DFT results

Bi2 Ge1 La5 (#62) by r2SCAN+rVV10 => hull distance 0.0 meV atom⁻¹, atomization energy per atom 4.78 eV atom⁻¹, total density of states (TDOS) at EF 0.62 per eV per atom, unrenormalised electronic heat capacity coefficient 11.76 mJ/(mol K²), theoretical density 7.51 g/cm³, formation energy per atom including spin-orbit coupling -0.982 eV atom⁻¹
Mg-Ir compound Mg2Ir (#140) by DFT (r2SCAN) => hull distance 32 meV atom⁻¹, atomization energy per atom 3.85 eV atom⁻¹, total density of states (TDOS) at EF 0.43 per eV per atom, unrenormalised electronic heat capacity coefficient 3.00 mJ/(mol K²), theoretical density 7.15 g/cm³, formation energy per atom including spin-orbit coupling -0.327 eV atom⁻¹
Pd-Zn-In compound PdZn2In (#63) by DFT (r2SCAN) => hull distance 105 meV atom⁻¹, atomization energy per atom 2.64 eV atom⁻¹, total density of states (TDOS) at EF 0.31 per eV per atom, unrenormalised electronic heat capacity coefficient 2.88 mJ/(mol K²), theoretical density 8.59 g/cm³
C40 NbGe2 by DFT (r2SCAN) => hull distance 0.0 meV atom⁻¹, atomization energy per atom 5.06 eV atom⁻¹, total density of states (TDOS) at EF 0.47 per eV per atom, unrenormalised electronic heat capacity coefficient 3.33 mJ/(mol K²), theoretical density 8.15 g/cm³; vs measured: Sommerfeld coefficient 7.35 mJ/(mol K²) (by heat capacity, on a single crystal), density 8.2 g/cm³ (CrSi2 type, x-ray density)
C2 Hf4 Se1 Te1 (#187) by DFT (r2SCAN) => hull distance 16 meV atom⁻¹, atomization energy per atom 6.80 eV atom⁻¹, total density of states (TDOS) at EF 0.17 per eV per atom, unrenormalised electronic heat capacity coefficient 3.12 mJ/(mol K²), theoretical density 11.74 g/cm³, formation energy per atom including spin-orbit coupling -1.115 eV atom⁻¹
lanthanum nickel germanide LaNi9Ge4 (#140) by DFT (r2SCAN) => hull distance 12 meV atom⁻¹, atomization energy per atom 4.77 eV atom⁻¹, total density of states (TDOS) at EF 0.83 per eV per atom, unrenormalised electronic heat capacity coefficient 27.3 mJ/(mol K²), theoretical density 8.68 g/cm³
kagome FeSn (P6/mmm) by DFT (r2SCAN) => hull distance 69 meV atom⁻¹, atomization energy per atom 3.89 eV atom⁻¹, total density of states (TDOS) at EF 0.45 per eV per atom, unrenormalised electronic heat capacity coefficient 2.10 mJ/(mol K²), theoretical density 7.89 g/cm³, formation energy per atom including spin-orbit coupling 0.070 eV atom⁻¹
zirconium tin germanide Zr5Sn3Ge (#193) by DFT (r2SCAN) => hull distance 0.0 meV atom⁻¹, atomization energy per atom 5.46 eV atom⁻¹, total density of states (TDOS) at EF 0.50 per eV per atom, unrenormalised electronic heat capacity coefficient 10.62 mJ/(mol K²), theoretical density 7.60 g/cm³, formation energy per atom including spin-orbit coupling -0.778 eV atom⁻¹
Ti-Mn-Ir compound Ti5MnIr4 (#123) by DFT (r2SCAN) => hull distance 36 meV atom⁻¹, atomization energy per atom 6.33 eV atom⁻¹, total density of states (TDOS) at EF 0.49 per eV per atom, unrenormalised electronic heat capacity coefficient 11.6 mJ/(mol K²), theoretical density 12.2 g/cm³, formation energy per atom including spin-orbit coupling -0.805 eV atom⁻¹
strontium iridium germanide Sr3Ir2Ge3 (#63) by DFT (r2SCAN) => hull distance 67 meV atom⁻¹, atomization energy per atom 4.54 eV atom⁻¹, total density of states (TDOS) at EF 0.49 per eV per atom, unrenormalised electronic heat capacity coefficient 9.36 mJ/(mol K²), theoretical density 7.52 g/cm³, formation energy per atom including spin-orbit coupling -0.625 eV atom⁻¹
Cu2 La1 O4 Sb2 Se2 (#139) by r2SCAN+rVV10 => hull distance 40 meV atom⁻¹, atomization energy per atom 4.67 eV atom⁻¹, total density of states (TDOS) at EF 0.20 per eV per atom, unrenormalised electronic heat capacity coefficient 5.2 mJ/(mol K²), theoretical density 6.65 g/cm³, formation energy per atom including spin-orbit coupling -1.495 eV atom⁻¹
Ba3InTe2O9 (P-3m1) by DFT (r2SCAN) => hull distance 122 meV atom⁻¹, atomization energy per atom 4.64 eV atom⁻¹, total density of states (TDOS) at EF 0.19 per eV per atom, unrenormalised electronic heat capacity coefficient 6.6 mJ/(mol K²), theoretical density 6.72 g/cm³, formation energy per atom including spin-orbit coupling -2.059 eV atom⁻¹
Zr-Pd-Ag compound Zr2Pd2Ag (#127) by DFT (r2SCAN) => hull distance 40 meV atom⁻¹, atomization energy per atom 5.00 eV atom⁻¹, total density of states (TDOS) at EF 0.77 per eV per atom, unrenormalised electronic heat capacity coefficient 9.05 mJ/(mol K²), theoretical density 8.90 g/cm³
Ho-Al compound HoAl3 (#166) by DFT (r2SCAN) => hull distance 0.0 meV atom⁻¹, total density of states (TDOS) at EF 0.29 per eV per atom, unrenormalised electronic heat capacity coefficient 2.76 mJ/(mol K²), theoretical density 5.38 g/cm³; vs measured: HoAl3 (cubic, Pm-3m): density 5.324 g/cm³ (X-ray density)
Y-Cu-In compound YCu5In7 (#44) by DFT (r2SCAN) => hull distance 60 meV atom⁻¹, atomization energy per atom 3.25 eV atom⁻¹, total density of states (TDOS) at EF 0.25 per eV per atom, unrenormalised electronic heat capacity coefficient 7.5 mJ/(mol K²), theoretical density 8.31 g/cm³
Ca-Cu compound Ca2Cu17 (#166) by DFT (r2SCAN) => hull distance 12 meV atom⁻¹, atomization energy per atom 3.76 eV atom⁻¹, total density of states (TDOS) at EF 0.31 per eV per atom, unrenormalised electronic heat capacity coefficient 13.7 mJ/(mol K²), theoretical density 7.50 g/cm³